At the r2SCAN meta-GGA level, Rb2LaAtO6 [R-3m] shows a field gradient Vzz (La) of -1.25 ×10²¹ V/m², a field gradient's asymmetry (La) of 0.00, a quadrupole coupling size (La) of 6.24 MHz and a highest NQR line (La) of 1.34 MHz.

At the HSE06 + SOC level, valence-band holes in ilmenite-type lithium niobate [R-3] shows a Seebeck coefficient at 300 K (doping 1e+18 per cm³) of 746 μV/K, a Seebeck coefficient at 300 K (doping 1e+19 per cm³) of 548 μV/K, a Seebeck coefficient at 300 K (doping 1e+20 per cm³) of 351 μV/K and a Seebeck coefficient at 300 K (doping 1e+21 per cm³) of 164 μV/K.

At the r2SCAN meta-GGA level, cubic Laves phase ThOs2 shows an interband ε2 (0.5 eV) of 124, an interband ε2 (0.75 eV) of 92, an interband ε2 (1 eV) of 80, an interband ε2 (1.25 eV) of 63, an interband ε2 (1.5 eV) of 52 and an interband ε2 (2 eV) of 20.

At the r2SCAN meta-GGA level, Na2TlIn6 [R-3m] shows a reflectance (450 nm) of 75 %, a reflectance (550 nm) of 76 %, a reflectance (633 nm) of 80 % and a reflectance (650 nm) of 80 %.

At the r2SCAN meta-GGA level, Pd6Sn2Se (palladium tin selenide) [P-62m] shows an electrons per atom (filled shells, Se 4p) of 4.3 and a band centre from the Fermi level (filled shells, Se 4p) of -5.28 eV.

According to r2SCAN meta-GGA, Na4NbO4 (sodium niobium oxide) [P2/c] has a volume of 14.0 Å³/atom.

According to r2SCAN meta-GGA, a Na3In(PO4)2(100) slab [C2/m] (top layer half a layer of O, then Na, from the bulk band edges) has a surface ionization energy of 7.28 eV.

According to r²SCAN+rVV10, ordered Hg0.5Zn0.5S [P-4m2] has a volume of 22.2 Å³/atom.

At the r2SCAN meta-GGA level, La4ZrSn3 intermetallic [I4/mcm] shows a states at Fermi level with spin-orbit coupling of 0.67 per eV per atom.

According to r2SCAN meta-GGA, Ti2AlC (titanium aluminum carbide) [R3m] has a unscreened plasma energy of free electrons of 3.63 eV, a least unscreened plasma energy over polarisations of 1.45 eV, a lowest plasmon of 16.31 eV, a sunlight absorbed by an opaque piece of 48 %, a daylight through a 10 nm film of 29 % and a width of hyperbolic range of 0.01 eV.

According to r²SCAN+rVV10, GdScBr6 (gadolinium scandium bromide) [C2] (calculated at 300 K) has a median speed (heat carriers along the worst direction) of 0.80 km/s and a median lifetime (heat carriers along the worst direction) of 11 ps.

At the r²SCAN+U level, wolframite-type manganese molybdate shows a volume of 11.4 Å³/atom. Experiment gives MnMoO4 (C2/m) a volume of 14.23 Å³/atom (diffraction).

According to r²SCAN + SOC, n-type carriers in Li2BaMg2Ge2 (lithium barium magnesium germanide) [R-3m] (remark: The undoped crystal's own electrons and holes change the coefficient by 10 μV/K or more up to 10²⁰ per cm³ at 300 K, up to 10²⁰ at 600 K and up to 10²⁰ at 900 K, and the second set's often at heavier doping and lower temperature too. Those values hang on the overlap, and on giving electrons and holes the same relaxation time. r2SCAN can close a real gap. HSE06 gives these bands no gap) has a highest power factor over relaxation time (300 K) of 7.1 ×10¹⁰ W/(m K² s), a highest power factor over relaxation time (600 K) of 21 ×10¹⁰ W/(m K² s) and a highest power factor over relaxation time (900 K) of 37 ×10¹⁰ W/(m K² s).

At the r2SCAN meta-GGA level, CaAgF5 (calcium silver fluoride) [P-1] shows a hole mass (along a) of 19 m_e.

According to r2SCAN meta-GGA, Y2NiGe [P21/m] has a nearest neighbours (Ni–Ge) of 2.60 Å and a nearest neighbours (Y–Ni) of 2.85 Å.

At the r2SCAN meta-GGA level, Sr3In9Ga2 intermetallic [Immm] shows a bulk modulus of 42 GPa.